DFT results

- PdNbP$_{2}$ (Pnma): DFT-r2SCAN mean interband ε2 from 800 to 2500 nm 32
- ordered Cd$_{0.5}$Zn$_{0.5}$S (P3m1): DFT-r2SCAN bulk over shear modulus 2.86, longitudinal sound speed 4.66 km/s, transverse sound speed 2.28 km/s, mean sound speed 2.56 km/s, Debye temperature 270 K, minimum lattice thermal conductivity 0.65 W/(m K)
- IrV$_{2}$Si (Immm): DFT-r2SCAN volume 12.8 Å³ per atom
- Sr2RuPt3Ge4 (P-4m2): DFT-r2SCAN mean Bader basin volume (Sr) 17.4 Å³, mean Bader basin volume (Ru) 19.9 Å³, mean Bader basin volume (Pt) 24.2 Å³, mean Bader basin volume (Ge) 16.4 Å³
- MnRh2Te2Se2 (C2/m): DFT-r2SCAN largest spin moment within a sphere 4.22 μB
- PSe (P21/c), (100) surface, ending in Se over PSe, from the bulk band edges: r2SCAN+rVV10 surface electron affinity 3.35 eV
- Mn$_{4}$Cu$_{3}$O$_{12}$ (Im$\bar{3}$): DFT-HSE06 sizes of the largest moments within atomic spheres (Mn) 2.58 μB, sizes of the largest moments within atomic spheres (Cu) 0.71 μB
- Heusler Ni2MnSn (Fm-3m): DFT-r2SCAN highest mode slope 3.1 cm-1/GPa, highest mode Gruneisen parameter 2.15, least Gruneisen parameter of modes from 50 cm-1 1.94, bulk modulus 152 GPa
- AuAgSr$_{2}$P$_{2}$ (P$\bar{6}$m2): DFT-r2SCAN reflectance (450 nm) 46 %, reflectance (550 nm) 45 %, reflectance (633 nm) 36 %, reflectance (650 nm) 36 %
- TmZn (Pm-3m): MS2 isotropic shear modulus 36.7 GPa, isotropic Young's modulus 94.2 GPa, isotropic Poisson's ratio 0.282, elastic constant C11 102 GPa, elastic constant C12 57.1 GPa, elastic constant C13 57.1 GPa; vs expt.: shear modulus = 38.1 GPa (single crystal, 300 K, Hill average of measured single-crystal elastic constants), Young's modulus = 97 GPa (single crystal, 300 K, Hill average of measured single-crystal elastic constants), Poisson's ratio = 0.27 (single crystal, 300 K, Hill average of measured single-crystal elastic constants), C11 = 103 GPa (300 K), C12 = 55.23 GPa (300 K)
- χ-Fe$_{5}$C$_{2}$: DFT-r2SCAN mean Bader basin volume (Fe) 9.6 Å³, mean Bader basin volume (C) 8.8 Å³
- AuAgTa$_{6}$ (Pm$\bar{3}$): DFT-r2SCAN volume 17.7 Å³ per atom
- Li$_{3}$GdB$_{2}$O$_{6}$ (P2$_{1}$/c), T = 600 K: DFT-r2SCAN lattice thermal conductivity (a) 2.2 W/(m K), lattice thermal conductivity (b) 1.8 W/(m K), lattice thermal conductivity (c) 1.8 W/(m K)
- CrGeOS (Imm2): r2SCAN+rVV10 field gradient Vzz (Cr) 0.83 ×10²¹ V/m², field gradient's asymmetry (Cr) 0.23, quadrupole coupling size (Cr) 3.02 MHz, highest NQR line (Cr) 1.52 MHz, field gradient Vzz (Ge) 4.15 ×10²¹ V/m², field gradient's asymmetry (Ge) 0.63
- IrIn (C2/m): DFT-HSE06 calculated band gap 0.00 eV
- GaAl3AsSb3 (R3m), -3% uniaxial strain along [1-100]: PET-OMat-S+D3(BJ) (machine-learned potential) (remark: without LO-TO splitting) highest zone-center phonon 365 cm⁻¹
- AuYS$_{2}$ (P6$_{3}$/mmc): DFT-HSE06 formation energy -1.49 eV per atom
- Rh$_{3}$FeZr$_{8}$ (C222): DFT-r2SCAN states at the Fermi level 1.17 per eV per atom
- MoTa$_{3}$Si$_{2}$ (Fmm2): MACE-MPA-0 (machine-learned potential) formation energy -0.49 eV per atom
- CaMg5Bi4 (P-3m1): r2SCAN+rVV10 mean Bader basin volume (Ca) 15.7 Å³, mean Bader basin volume (Mg) 8.2 Å³, mean Bader basin volume (Bi) 57.5 Å³
- Ca$_{2}$MnO$_{7}$P (Cm): r2SCAN+U largest spin moment within a sphere 1.49 μB
- BaO$_{3}$ (Aea2), (011) slab, top layer half a layer of O, then half a layer of Ba and O: DFT-r2SCAN work function 4.11 eV
- AgPbMgCl5 (C2/c): r2SCAN+rVV10 field gradient Vzz (Ag) 6.94 ×10²¹ V/m², field gradient's asymmetry (Ag) 0.24, field gradient Vzz (Pb) 21.0 ×10²¹ V/m², field gradient's asymmetry (Pb) 0.31, field gradient Vzz (Mg) 1.66 ×10²¹ V/m², field gradient's asymmetry (Mg) 0.90
- Bi$_{2}$VZr$_{3}$Hf$_{3}$ (P$\bar{6}$2m): DFT-r2SCAN volume 22.4 Å³ per atom
- Cu$_{3}$NaF$_{7}$ (C2/c): r2SCAN+U electrons per atom (filled shells, Cu 3d) 9.1, band centre from the valence band top (filled shells, Cu 3d) -2.78 eV, electrons per atom (filled shells, F 2p) 5.7, band centre from the valence band top (filled shells, F 2p) -2.96 eV
- PtNiCoTi (Pmmm): DFT-r2SCAN interband ε2 (3 eV) 26, interband ε2 (5 eV) 6.3
- NpTl$_{2}$Br$_{6}$ (P$\bar{3}$1m): r2SCAN+rVV10 other spins edge below the valence band top 0.45 eV, other spins edge above the conduction band bottom 0.58 eV
- ZnSr$_{2}$O$_{3}$ (Pnma), T = 600 K: DFT-r2SCAN frequency below which heat is carried (50%) 58 cm-1, frequency below which heat is carried (90%) 175 cm-1
- film of Y$_{6}$WO$_{12}$(01$\bar{1}$2) on AgInO$_{2}$(01$\bar{1}$2): r2SCAN+rVV10 with HSE06 band edges valence offset (film less substrate) -1.01 eV, conduction offset (film less substrate) 1.79 eV
- MgNaRbO$_{2}$ (C2/c), (001) slab, slab thickness = 4.6 Å: DFT-PBEsol surface electron affinity 1.84 eV
- Sc$_{5}$CsS$_{8}$ (C2/m): DFT-r2SCAN isochoric specific heat at 298 K 0.514 J/(g K)
- Ru3Rh3Pt (P63/m): DFT-r2SCAN unscreened plasma energy of free electrons 4.43 eV, least unscreened plasma energy over polarisations 3.38 eV, lowest plasmon 9.46 eV, plasmonic quality −ε1/ε2 at 633 nm 0.35, sunlight absorbed by an opaque piece 23 %, daylight through a 10 nm film 7 %